formula & space group & system & experiment & theory & volume per atom [Å³/atom] \\
\hline
tetragonal CeLiON & No. 129 & - & - & r2SCAN+rVV10 & 15.9 \\
Al2MgO4 spinel & No. 227 & -3% uniaxial strain along [001] & unstrained Al2MgO4 (Fd-3m): volume 9.87 Å³/atom (diffraction) & PET-OMAD-S (machine-learned potential) & 9.5 \\
HfGa2 & P6/mmm & - & HfGa2 (I41/amd): volume 17.36 Å³/atom (diffraction) & PW91 & 17.6 \\
Ta4C3O2 & R-3m & - & - & r2SCAN+rVV10 & 11.3 \\